Simulation summary

crystal, space group, system, method, remark, result, experiment
monoclinic MnFeCl5, C2/c, -, r²SCAN+U+rVV10, -, mean Bader charge (Mn) 1.49 e; mean Bader charge (Fe) 1.61 e; mean Bader charge (Cl) -0.62 e, -
Sc5AsS4, Immm, -, r²SCAN with the coupling to phonons, -, "Sommerfeld coefficient γ in r2SCAN, with any correction for spin-orbit coupling 18.35 mJ/(mol K²)", -
rhombohedral tetracesium lead hexabromide, -, geometry optimized at the r²SCAN+rVV10 level, r²SCAN with spin-orbit coupling, -, calculated band gap 3.5 eV, "optical gap = 3.94 eV (single crystal, 295 K, optical absorption)"
monoclinic Cu2PtO4, C2/m, -, r²SCAN, -, "sizes of spin moments (with spin-orbit coupling, Cu) 0.57 μB", -
Sr3ZnPtO6, R-3c, electrons, r²SCAN+SOC, "The electrons are so heavy that they may hop rather than move in bands, which the calculation assumes", Seebeck coefficient at 600 K (doping 1e+18 per cm³) -872 μV/K; Seebeck coefficient at 600 K (doping 1e+19 per cm³) -673 μV/K; Seebeck coefficient at 600 K (doping 1e+20 per cm³) -475 μV/K; Seebeck coefficient at 600 K (doping 1e+21 per cm³) -276 μV/K, -
trigonal PdIr2O6, P321, -, r²SCAN, -, electron mass (in the ab plane) 3.2 m_e; electron mass (along c) 4.5 m_e, -
triclinic K2TlAuCl6, P-1, -, r²SCAN+rVV10, -, electron mass (at 19° from the normal to the ab plane) 0.22 m_e; electron mass (at 9° from [110]) 0.34 m_e; electron mass (at 16° from [1−10]) 6.1 m_e, -
Cu2ZnSiS4, Pc, -1% uniaxial strain along [100], HSE06, -, volume 18 Å³ per atom, "unstrained Cu2ZnSiS4 (Pmn21): volume = 18.26 Å³/atom (296 K, diffraction)"
tetragonal La2AuGa3Al4, P-4m2, -, r²SCAN, -, nearest neighbours (Ga–Al) 2.53 Å; nearest neighbours (Au–Al) 2.58 Å; nearest neighbours (La–Ga) 3.33 Å, -
monoclinic Y2Cu2O5, C2/m, -, r²SCAN, -, elastic constant (C44) 133 GPa; elastic constant (C55) 47.4 GPa; elastic constant (C66) 32.3 GPa; elastic constant (C15) 3.3 GPa; elastic constant (C25) 21.9 GPa; elastic constant (C35) 38.2 GPa, -
CsYbGeTe3, Cmcm, -, r²SCAN+rVV10, -, "band centre from the Fermi level (filled shells, Ge 4s) -8.29 eV; electrons per atom (filled shells, Ge 4p) 2.3; electrons per atom (filled shells, Te 5s) 1.7; band centre from the Fermi level (filled shells, Te 5s) -11.33 eV; electrons per atom (filled shells, Te 5p) 4.5; band centre from the Fermi level (filled shells, Te 5p) -2.75 eV", -
tetragonal Mn7Pd9, I4/mmm, single silicon impurity atom, r²SCAN, it replaces Mn, heat of solution at saturation 0.13 eV; change of volume -3.5 Å³ per solute atom, -